Simulation summary

Crystal & Symmetry & System & Method & Volume [Å³ per atom] & experimental value \\
\hline
C$_{10}$H$_{10}$O$_4$S$_2$ & P$\bar{1}$ & 2 GPa & HSE06+D3 & 9.0 & C10H10O4S2 (P-1) at ambient pressure: volume 10.29 Å³/atom (296 K, diffraction) \\
C$_{16}$H$_{12}$F$_2$N$_2$O$_2$ & P$\bar{1}$ & - & r2SCAN+rVV10 & 9.8 & - \\
BiRhRuO$_6$ & Pc & NM calculation & r2SCAN+rVV10 & 11.5 & - \\
Rh$_3$Ni$_3$Ru$_2$Al$_8$ & P4/mmm & biaxially strained by -0.5% in the (001) plane & SevenNet-0 (machine-learned potential) & 13.1 & - \\